GeSi₂Te₅ (space group P2₁/c, no. 14)
functional: HSE06+D3
atomic volume: 29.4 A^3/atom

Bi₂Ge₃O₉ (space group P6₃/m, no. 176), conduction-band electrons
functional: HSE06 + SOC
max. power factor/τ (Seebeck magnitude ≥ 100 μV/K, T = 300 K): 11 ×10¹⁰ W/(m K² s)

a-Ti₀.₈Hf₀.₂O₂ in contact with 1L MoS₂
functional: r2SCAN with hybrid band edges
remark: a learned potential made the glass; this method failed its lab check
valence band offset (VBO, barrier for holes): 2.063 eV

AgInZrS₄ (space group Imma, no. 74)
functional: r²SCAN
εs: 26.3

ordered Sn₀.₄₅Ge₀.₁₅Si₀.₄ (space group C2, no. 5)
functional: PET-MAD-S 1.6+D3(BJ) (machine-learned potential)
atomic volume: 26.5 A^3/atom

Cs₄Pt₂S₂TeSe (space group Cm, no. 8)
functional: r²SCAN
εs: 9.4

La₃AsO₃ (space group C2/m, no. 12)
functional: r²SCAN
average Bader volume per La atom: 20.9 Å^3
average Bader volume per As atom: 37.6 Å^3
average Bader volume per O atom: 15.9 Å^3

Ga₂Al₄AsP₅ (space group P3m1, no. 156)
functional: HSE
atomic volume: 20.8 A^3/atom

CsBiS₂ (space group R3m, no. 160)
functional: GGA-PBEsol
bulk modulus: 40 GPa

Ti₇Si₃ (space group Fmmm, no. 69)
functional: r²SCAN
net spin moment: 0.02 μ_B/atom

Sn2TeSe6 (space group C2/m), holes
functional: HSE06 + SOC
thermopower at 600 K for a doping level of 1e+18 cm⁻³: 500 uV/K
thermopower at 600 K for a doping level of 1e+19 cm⁻³: 400 uV/K
thermopower at 600 K for a doping level of 1e+20 cm⁻³: 213 uV/K
thermopower at 600 K for a doping level of 1e+21 cm⁻³: 60 uV/K

HoB2C2 (space group P4/mbm)
functional: HSE
intrinsic carrier conc. (T = 300 K): 3.5e+21 cm⁻³
intrinsic carrier conc. (T = 600 K): 3.6e+21 cm⁻³
intrinsic carrier conc. (T = 900 K): 3.6e+21 cm⁻³

Zr2Ni2InSb (space group I-42d)
functional: r2SCAN + SOC
remark: The undoped crystal's own electrons and holes change the coefficient by 10 μV/K or more up to 10¹⁹ per cm³ at 600 K and up to 10²⁰ at 900 K, and the second set's often at heavier doping and lower temperature too. Those values, of which some even have their sign reversed, hang on the gap, and on giving electrons and holes the same relaxation time. HSE06 gives these bands a gap of 0.58 eV
σaa/τ at zero doping and T = 300 K: 7.7e-05 ×10¹⁸ per Ω m s
σaa/τ at zero doping and T = 600 K: 0.070 ×10¹⁸ per Ω m s
σaa/τ at zero doping and T = 900 K: 0.82 ×10¹⁸ per Ω m s
intrinsic c-axis conductivity per unit relaxation time (σc/τ) at room temperature: 6.6e-05 ×10¹⁸ per Ω m s
intrinsic c-axis conductivity per unit relaxation time (σc/τ) at T = 600 K: 0.061 ×10¹⁸ per Ω m s
intrinsic c-axis conductivity per unit relaxation time (σc/τ) at T = 900 K: 0.72 ×10¹⁸ per Ω m s

LaMn₂AmO₆ (space group Pmc2₁, no. 26)
functional: r2SCAN+U
valence-band effective DOS at room temperature: 1.9e+21 cm⁻³
splitting between the top valence band and the next same-spin band: 0.00 eV
separation of the valence-band edges of the two spin channels: 0.01 eV

Ag₂Al(001) slab (space group C2/c, no. 15), 4.6 Å slab
functional: r²SCAN
workfunction: 4.56 eV

PrDyYb₂S₆ (space group P2₁/m, no. 11)
functional: r2SCAN+rVV10
remark: Two compounds that might be among its lowest competing phases, Dy11Yb4S22 (structure by analogy, space group C2/m, with 37 atoms in its primitive cell) and Pr4Yb11S22 (structure by analogy, space group C2/m, with 37 atoms in its primitive cell), went uncalculated, so the energy above the hull may be too low
E above hull: 27 meV/atom

SrZn₂ (space group P6/mmm, no. 191)
functional: r²SCAN
atomic volume: 25.0 A^3/atom
experiment: SrZn2 (Imma): volume = 24.28 Å³/atom (diffraction)

F-43m ZnTe(110) on F-43m CdSe(110), fit 2
functional: r2SCAN+rVV10
ideal work of separation: 0.23 J/m^2
closest atomic contact across the interface: 2.52 angstrom
interface dipole: -0.05 eV

TmAuGe (space group P63mc)
functional: HSE
remark: doubtful
atomic volume: 20.3 A^3/atom

beta1-Cu3Al (space group Fm-3m), Mg substituting for Cu (next to 4 Al and 4 Cu), 1 in 24
functional: r²SCAN
substitution energy: 0.71 eV

C₆H₆CuN₅ (space group Pmmn, no. 59)
functional: HSE
calculated Eg: 4.81 eV

TmP₅(101̄) slab (space group P2₁/m, no. 11), top layer P, then TmP₂, from the bulk band edges
functional: HSE
remark: 4f levels left out
surface electron affinity χ: 4.67 eV

LaYNb (space group P4/nmm, no. 129)
functional: r²SCAN
Nb–Nb nearest-neighbor distance: 2.79 angstrom
nearest-neighbour bond length d(Y–Nb): 3.22 angstrom
La–La nearest-neighbor distance: 3.59 angstrom

ZnInGaO₄ (space group R3m, no. 160), Co dopant on an In site
functional: HSE
remark: further charges may be stable
no-phonon line energy for electron trapping by the defect in charge state +1: 2.35 eV
dFC (electron capture, initial charge state +1): 0.58 eV
avg. phonon energy (e⁻ capture at q = +1): 65 meV
lower bound on the HR factor for electron capture at charge +1: 9.0
classical barrier for nonradiative electron capture in the +1 charge state: 1.34 eV
luminescence band maximum for radiative capture of an electron by the defect with charge +1: 1.77 eV

Cu₃AsO₄ (space group I4̄2m, no. 121)
functional: r²SCAN
remark: has imaginary modes; may be too low, without LO-TO splitting
highest phonon frequency ω_max: 723 1/cm

Ti₃Ag (space group P4/mmm, no. 123)
functional: HSE
lowest optical phonon frequency at Γ (imaginary shown as negative): 112.4 1/cm

Rb₃Hg₂Br₅Cl₂ (space group I4/mmm, no. 139)
functional: r2SCAN+rVV10
VB1–VB2 splitting: 0.00 eV

θ-TaN (space group P6̄m2, no. 187), Zn at infinite dilution
functional: r²SCAN
remark: it replaces Ta
solution enthalpy at the solid solubility limit: 2.74 eV
volume change: -0.6 Å³ per solute atom

CaYIr₂Ga (space group Imm2, no. 44)
functional: PET-MAD-S 1.6 (machine-learned potential)
bulk modulus: 110 GPa

Ta6W5Ga (space group Immm)
functional: r²SCAN
density of states at the Fermi level: 0.61 per eV per atom

Ti₂Pt₉Al (space group P4/mmm, no. 123)
functional: r²SCAN
ρ × λ (worst axis): 24.3 ×10⁻¹⁶ Ω m²

YSc4 (space group I4/m), (110) surface, 15.5 Å film
functional: GGA-PBEsol
surface energy per unit area: 1.36 J/m^2